Calculated properties

orthorhombic MgCd<sub>2</sub>Se<sub>3</sub> (010) (Imm2), 6.4 Å thick film | PBEsol | valence band maximum below the vacuum level 5.93 eV
tetragonal Cu<sub>2</sub>MgSiSe<sub>4</sub> (103) (I-42m), top layer Cu, then Se, from the bulk band edges | HSE06 | valence band maximum below the vacuum level 5.78 eV
monoclinic BaV<sub>3</sub>O<sub>8</sub> (100) (P2<sub>1</sub>/m), top layer 2 O, then O, from the bulk band edges | HSE06 | valence band maximum below the vacuum level 8.29 eV
β-Zn<sub>2</sub>V<sub>2</sub>O<sub>7</sub> (021), top layer O, then O, from the bulk band edges | HSE06 | valence band maximum below the vacuum level 8.82 eV
Mg3Hg2Se5 (I-4m2), (1110) surface, ending in Mg3Hg2Se5 over Mg3Hg2Se5, from the bulk band edges | HSE06 | valence band maximum below the vacuum level 6.07 eV
SnPtSe<sub>4</sub>, two-dimensional structure | r²SCAN | valence band maximum below the vacuum level 5.78 eV
monoclinic Ba<sub>7</sub>B<sub>4</sub>S<sub>13</sub> (010) (C2/c), top layer S, then 2 S, from the bulk band edges | r2SCAN+rVV10 | valence band maximum below the vacuum level 5.02 eV
tetragonal KInTe<sub>2</sub> (100) (I4/mcm) | r2SCAN+rVV10 | valence band maximum below the vacuum level 5.63 eV
CsOH·3H2O (P21/c), (001) surface, ending in H over H, from the bulk band edges | HSE06 | valence band maximum below the vacuum level 6.42 eV
tetragonal Rb₃MnH₅ (#140), (110) surface, terminated by half a layer of Rb₂H₂ over Rb, from the bulk band edges | HSE06 | valence band maximum below the vacuum level 4.27 eV
Mg3Sb2 (P-3m1), (0001) surface, ending in Mg over Sb, from the bulk band edges | HSE06 | valence band maximum below the vacuum level 3.56 eV; vs measured: Mg3Sb2 (P-3m1): surface ionisation energy = 3.8 eV (photoemission threshold)
monoclinic Mg(NO<sub>3</sub>)<sub>2</sub>·2H<sub>2</sub>O (001) (P2<sub>1</sub>/c), top layer O, then a half layer of O and N, from the bulk band edges | r2SCAN+rVV10 | valence band maximum below the vacuum level 8.32 eV
tetragonal La<sub>3</sub>CrN<sub>5</sub> (101) (I4/mcm), top layer a half layer of N, then N and La, from the bulk band edges | r²SCAN | valence band maximum below the vacuum level 3.76 eV
orthorhombic Ba<sub>4</sub>FeTaO<sub>8</sub> (111) (Cmmm), top layer O, then 2 Ba, from the bulk band edges | r2SCAN+U | valence band maximum below the vacuum level 3.61 eV
monoclinic C<sub>6</sub>H<sub>5</sub>Br<sub>3</sub>Se (010) (C2/c), top layer a half layer of Br, then 2 Se, from the bulk band edges | HSE06 | valence band maximum below the vacuum level 6.94 eV
tysonite LaF<sub>3</sub> (0001) (P-3c1), top layer 3 F, then F, from the bulk band edges | r²SCAN | valence band maximum below the vacuum level 9.20 eV; vs measured: LaF3 (P-3c1): surface ionisation energy = 11.7 eV (film, ultraviolet photoemission threshold)